When C on O's site in Nb2O2(SO4)3 [Pna21] (site 4a at 0.21 0.47 0.04) is calculated with r2SCAN with HSE06 band edges, the (+1/+2) thermodynamic transition level above the valence band edge is 1.95 eV, the (+1/+2) thermodynamic transition level below the conduction band edge is 2.80 eV, the (0/+1) thermodynamic transition level above the valence band edge is 3.35 eV, the (0/+1) thermodynamic transition level below the conduction band edge is 1.40 eV, the (−1/0) thermodynamic transition level above the valence band edge is 3.75 eV and the (−1/0) thermodynamic transition level below the conduction band edge is 1.00 eV.
When SrCa$_{2}$Mg$_{2}$ [P4/mbm, No. 127] is calculated with DFT-r2SCAN, the V$_{zz}$ at the Sr nucleus is 1.96 ×10²¹ V/m², the Sr-site field-gradient asymmetry parameter is 0.00, the modulus of the strontium nuclear quadrupole coupling e²Qq/h is 14.5 MHz, the maximum strontium nuclear quadrupole resonance (NQR) frequency is 2.41 MHz, the V$_{zz}$ at the Ca nucleus is 1.11 ×10²¹ V/m² and the Ca-site field-gradient asymmetry parameter is 0.79.
We ran DFT-HSE06 on migration of the Sn interstitial in magnesium oxide (MgO) (q = +2) and found that its migration energy (E$_{m}$) for three-dimensional transport is 1.76 eV.
We ran r2SCAN with spin–orbit coupling on conduction electrons in InSb$_{2}$S$_{4}$F [C2/m, No. 12] and found that its peak thermoelectric power factor per relaxation time at 300 K is 4.4 ×10¹⁰ W/(m K² s), its peak thermoelectric power factor per relaxation time at 600 K is 11 ×10¹⁰ W/(m K² s) and its peak thermoelectric power factor per relaxation time at 900 K is 18 ×10¹⁰ W/(m K² s).
We ran DFT-r2SCAN on α-magnesium nitride and found that its E above hull is 0.0 meV atom⁻¹, its E$_{coh}$ per atom is 3.86 eV atom⁻¹ and its ρ$_{calc}$ is 2.74 g/cm³. As measured, it has a cohesive energy of 442.96 kcal/mol (enthalpy of atomisation at 298.15 K) and a density of 2.71 g/cm³ (cubic, 298 K).
We ran r2SCAN with HSE06 band edges on interstitial H in barium calcium tungstate (Ba$_{2}$CaWO$_{6}$) [I4/m, No. 87] (Δμ at the growth limit of lowest defect ΔH$_{f}$) (remark: further charges may be stable) and found that its formation energy with the Fermi level at midgap is 0.38 eV.
When Sr$_{2}$B$_{5}$O$_{9}$(OH) [P2$_{1}$/c, No. 14] is calculated with r2SCAN shifted to the HSE06 gap, the direct absorption onset at α = 1 μm⁻¹ is 7.03 eV, the calculated excess of the optical onset over the energy gap is 0.43 eV, the direct absorption onset at α = 10 μm⁻¹ is 8.38 eV, the direct absorption coefficient at 589 nm is 0.00 per μm and the ideal solar cell efficiency for a 0.5 μm thick absorber with direct absorption only is 0.0 %.
When Ag$_{7}$Hf$_{6}$F$_{31}$ [R-3, No. 148] is calculated with r2SCAN with spin–orbit coupling, the VB spin splitting is 0.00 meV, the VB spin-splitting coefficient α is 0.00 eV Å, the spin-orbit-induced spin splitting in the conduction band is 0.00 meV and the linear spin-splitting coefficient of the conduction band is 0.00 eV Å.
When tetragonal zircon bismuth vanadate is calculated with HISS, the atomic volume is 14.1 Å³/atom. When BiVO4 (I41/amd) is measured, the volume is 14.63 Å³/atom (diffraction).
We ran DFT-r2SCAN on Zr3V2Ga6 [Pmmn] and found that its zirconium 4d density of states at the Fermi energy per eV per zirconium atom is 0.61, its vanadium 3d density of states at the Fermi energy per eV per vanadium atom is 0.68, its gallium 4s density of states at the Fermi energy per eV per gallium atom is 0.014 and its gallium 4p density of states at the Fermi energy per eV per gallium atom is 0.16.
When Sc$_{2}$AuZn [Pmmn, No. 59] is calculated with DFT-r2SCAN, the average atomic basin volume of scandium from Bader analysis is 11.7 Å³, the average atomic basin volume of gold from Bader analysis is 30.4 Å³ and the average atomic basin volume of zinc from Bader analysis is 21.7 Å³.
We ran DFT-r2SCAN on Ca2NiZn3Ge4 [P-4m2] and found that its number of electrons in occupied 3d states per Ni atom is 9.0, its normalized first moment of the occupied Ni 3d projected density of states about E$_{F}$ is -1.59 eV, its number of electrons in occupied 3d states per Zn atom is 9.9, its normalized first moment of the occupied Zn 3d projected density of states about E$_{F}$ is -7.87 eV, its number of electrons in occupied 4s states per Ge atom is 1.7 and its normalized first moment of the occupied Ge 4s projected density of states about E$_{F}$ is -8.72 eV.